When NaCu3Te2 (space group R-3m) is calculated with DFT-r2SCAN (remark: doubtful: this method may have relaxed the cell to another structure than the given one), the cell volume per atom is 21 Å^3/atom.
When Pb4SnSTe4 (space group R-3m) ((10-10) in-plane biaxial strain of +2%) is calculated with DFT-PBEsol, the cell volume per atom is 32 Å^3/atom.
In the lab, KZnF3 (Pm-3m) shows a volume of 13.29 Å³/atom (diffraction). When cubic KZnF3 is calculated with DFT-HSE06, the cell volume per atom is 14 Å^3/atom.
When Ir8In (space group I4/mmm) is calculated with DFT-r2SCAN, the cell volume per atom is 15 Å^3/atom.
When KHClI (space group Pm) is calculated with DFT (LDA), the cell volume per atom is 32 Å^3/atom.
When MgZn4S3Se2 (space group R3m) is calculated with MACE-MPA-0 (machine-learned potential), the cell volume per atom is 22 Å^3/atom.
We ran DFT-r2SCAN on CeTh2C6 (space group C2/c) and found that its cell volume per atom is 16 Å^3/atom.
When BaMo2O5 (space group P2/m) is calculated with DFT-r2SCAN, the cell volume per atom is 12 Å^3/atom.